Task: estimate the r²SCAN+rVV10 with HSE06 band edges result for Cu vacancy in Cu2CdGeTeSe3 (space group Cm) (in the growth that favours it most).
Answer: formation energy with Fermi level at valence band top (charge 0) 0.48 eV and formation energy with Fermi level at valence band top (charge -1) 0.52 eV

Q: What does r2SCAN give for the (001) surface plane of Hf1 Ni4 Sb4 Ti2 (space group I-42m) (terminated by half a layer of Ni over Sb, from the bulk band edges)?
A: The surface electron affinity is 3.72 eV.

Q: What does r²SCAN+rVV10 with HSE06 band edges give for a S antisite on the Ge site in δ-GeS2?
A: The transition level above valence band (-1/-2) is 2.40 eV and the transition level below conduction band (-1/-2) is 0.96 eV.

Task: estimate the r²SCAN with HSE06 band edges result for Si at the Al position in Al1 H6 K2 Li1 (space group R-3m) (Wyckoff position 3b (0, 0, 0.5), chemical potentials fixed by the host's decomposition products).
Answer: formation energy with Fermi level at valence band top (charge +1) -0.74 eV and formation energy with Fermi level at valence band top (charge 0) 2.85 eV

Q: What does r2SCAN give for Cu1 Ho1 Pb1 (space group P63/mmc)?
A: The interband ε2 (0.5 eV) is 19, the interband ε2 (0.75 eV) is 21, the interband ε2 (1 eV) is 50, the interband ε2 (1.25 eV) is 29, the interband ε2 (1.5 eV) is 24 and the interband ε2 (2 eV) is 16.

Task: estimate the HSE06 + spin-orbit coupling result for the Al0.625Ga0.375As0.625P0.375/AlP0.3125As0.6875 heterojunction, pseudomorphic on AlAs(001).
Answer: electron barrier from the first layer into the second -0.173 eV, hole barrier from the first layer into the second 0.202 eV, calculated first layer's gap 1.879 eV and calculated second layer's gap 1.909 eV

Q: What does HSE06 give for Al at the Mg position in As3 Mg2 P1 Sn2 (space group C2)?
A: The transition level above valence band (+1/0) is 1.47 eV and the transition level below conduction band (+1/0) is 0.01 eV.

Task: estimate the a hybrid's calculation of manganese's light (HSE06 ΔSCF on r²SCAN+U's structure, scaled to measurement) result for Li2ZnF4 (space group P4122).
Answer: energy of Mn²⁺'s emission 2.01 eV

Q: What does r2SCAN give for Ag1 Li1 O8 Y4 (space group Cmmm)?
A: The hole mass (along c) is 1.3 m_e, the hole mass (along a) is 1.3 m_e and the hole mass (along b) is 3.7 m_e.

Task: estimate the r2SCAN result for ScTi3Co3Pd9 (space group R-3m).
Answer: shear modulus 87 GPa and Young's modulus 226 GPa

Task: estimate the r²SCAN + spin-orbit coupling result for CaGa2 (space group P63/mmc) (remark: The undoped crystal's own electrons and holes change the coefficient by 10 μV/K or more up to 10²⁰ per cm³ at 300 K, up to 10²⁰ at 600 K and up to 10²¹ at 900 K, and the second set's often at heavier doping and lower temperature too. Those values, of which some even have their sign reversed, hang on the overlap, and on giving electrons and holes the same relaxation time. r2SCAN can close a real gap. HSE06 gives these bands no gap).
Answer: undoped Seebeck coefficient with scattering by density of states (300 K) 3 μV/K, undoped Seebeck coefficient with scattering by density of states (600 K) 6 μV/K and undoped Seebeck coefficient with scattering by density of states (900 K) 7 μV/K

Q: What does r2SCAN give for Ir2 Nd1 Si2 (space group P4/nmm)?
A: The phonon-limited resistivity at 300 K along the best direction in r2SCAN is 30.71 μΩ cm.